Calculated properties

| formula | space group | system | theory | remark | result | experimental value |
|---|---|---|---|---|---|---|
| CaPt6B2 | P6/mmm | - | MS2 | doubtful: it includes the strain energy of another functional's geometry | formation energy per atom -0.5 eV/atom | - |
| barium titanate (11-20) (R3m)/barium molybdate (001) (I4₁/a) | - | - | r²SCAN+rVV10 with HSE06 band edges | - | Ev(BaTiO₃) - Ev(BaMoO₄) 1.01 eV; Ec(BaTiO₃) - Ec(BaMoO₄) -0.84 eV | - |
| ZnSc₂SbI | R-3m | (0001) face, slab: large | RPBE | - | DFT-RPBE OH adsorption energy -0.22 eV; DFT-RPBE OOH adsorption energy 3.89 eV; OH adsorption energy minus OOH adsorption energy using the RPBE functional -4.1 eV | - |
| Al₂SrH₂ | P-3m1 | - | r2SCAN meta-GGA | - | interband imaginary permittivity ε″ at 0.5 eV 0.16; interband imaginary permittivity ε″ at 0.75 eV 0.00; interband imaginary permittivity ε″ at 1 eV 1.3; interband imaginary permittivity ε″ at 1.25 eV 11; interband imaginary permittivity ε″ at 1.5 eV 19; interband imaginary permittivity ε″ at 2 eV 13 | - |
| 9R Li | - | (11-20) face | r²SCAN+rVV10 | - | work function Φ 3.0 eV | Li (Im-3m): work function 2.93 eV |
| ceria (110) (Fm-3m)/zinc germanium arsenide (110) (I-42d) stack | - | - | r²SCAN+rVV10 | - | work of separation 1.37 J/m2; shortest interatomic distance across the interface 1.81 Å; potential step due to the interface dipole -1.73 eV | - |
| AgZn2MnSe4 | I-42m | - | r2SCAN meta-GGA | - | orbital-resolved DOS at EF for Ag 4d (eV⁻¹ per Ag atom) 0.24; orbital-resolved DOS at EF for Zn 3d (eV⁻¹ per Zn atom) 0.015; orbital-resolved DOS at EF for Mn 3d (eV⁻¹ per Mn atom) 0.35; orbital-resolved DOS at EF for Se 4p (eV⁻¹ per Se atom) 0.46 | - |
| Ta₀.₇₅Mn₀.₂₅CoGe | Pnma | chemically disordered alloy | r2SCAN meta-GGA | - | volume 14 Å³/atom | - |